First-principles data

| formula | symmetry | system | experiment | theory | result |
|---|---|---|---|---|---|
| CuBr (110) (F4̄3m) on an InP (100) (F4̄3m) substrate, lattice match 2 | - | - | - | r2SCAN+rVV10 with HSE06 band edges | valence offset (film less substrate) 0.714 eV; conduction offset (film less substrate) 1.52 eV |
| Na₂CeTeO₆ | R3̄ | - | - | DFT-r2SCAN | energy above hull 21 meV/atom; cohesive energy 4.73 eV/atom; density 5.16 g/cm³; formation energy with spin-orbit coupling -2.180 eV/atom |
| alpha-Zr | P6₃/mmc | - | shear modulus = 33 GPa (hexagonal), Young's modulus = 94 GPa (293 K, annealed), Poisson's ratio = 0.35 (α (hcp), 298 K), C11 = 143.4 GPa (single crystal, ultrasonic), C12 = 72.8 GPa (hcp, single crystal, 298 K), C13 = 65.3 GPa (single crystal, ultrasonic) | LAK | isotropic shear modulus 47.2 GPa; isotropic Young's modulus 121 GPa; isotropic Poisson's ratio 0.280; elastic constant C11 156 GPa; elastic constant C12 61.2 GPa; elastic constant C13 55.9 GPa |
| wurtzite AlN | - | - | electronic permittivity = 4.6 | DFT-r2SCAN | strongest Raman line 664 cm-1; strongest Raman line percent of area 47; mean electronic permittivity 4.20 |
| WSeS | P-6m2 | S vacancy | - | r2SCAN+rVV10 with HSE06 band edges | transition level above valence band (0/-1) 0.95 eV; transition level below conduction band (0/-1) 0.22 eV |
| C₄H₁₄O₆P₂Sn | P2₁/c | - | - | r2SCAN+rVV10 | electron effective mass 1.80 m_e |
| Sr₆YSc(BO₃)₆ | R3̄ | - | - | DFT-r2SCAN | highest polar longitudinal frequency 1355 cm-1 |
| SrBiSe2F | P4/nmm | - | - | r2SCAN+rVV10 | quadrupole coupling size (Bi) 479 MHz; highest NQR line (Bi) 79.9 MHz; field gradient Vzz (F) 0.168 ×10²¹ V/m²; field gradient's asymmetry (F) 0.00 |
| Li4ZrF8 | Pnma | - | - | DFT-r2SCAN | mean Bader basin volume (Li) 2.8 Å³; mean Bader basin volume (Zr) 9.2 Å³; mean Bader basin volume (F) 13.4 Å³ |
| C₂₀H₁₈OS | P2₁ | - | - | r2SCAN + SOC | valence spin splitting 0.00 meV; conduction spin splitting 0.00 meV |
| YHf₂Sn | Cmcm | - | - | DFT-r2SCAN | states at Fermi level with spin-orbit coupling 0.53 per eV per atom |
| Ca4ZrTi3Si4O20 | P-1 | - | - | DFT-HSE06 | calculated band gap 4.66 eV |